Computed values

r²SCAN+U gives 2H-silver cobalt oxide [P63/mmc, no. 194] (remark: without LO-TO splitting) a highest zone-center phonon of 689 cm⁻¹. In experiments on Sr2NiTeO6 (C2/m), the volume is 12.33 Å³/atom (diffraction). r²SCAN+U predicts that cubic Sr2NiTeO6 [Fm-3m, no. 225] has a volume of 12.4 Å³ per atom. r²SCAN predicts that Ca6MgGa5 [Cmmm] (remark: metallic, and in good metals electrons carry most of the heat) has a bulk over shear modulus of 1.72, a longitudinal sound speed of 4.52 km/s, a transverse sound speed of 2.58 km/s, a mean sound speed of 2.87 km/s, a Debye temperature of 292 K and a minimum lattice thermal conductivity of 0.63 W/(m K). r²SCAN with HSE06 band edges predicts that a vanadium-site vacancy (v_V) in brannerite-type cadmium metavanadate (under the most favorable growth conditions for the defect) has a formation energy with Fermi level in mid gap of 5.22 eV.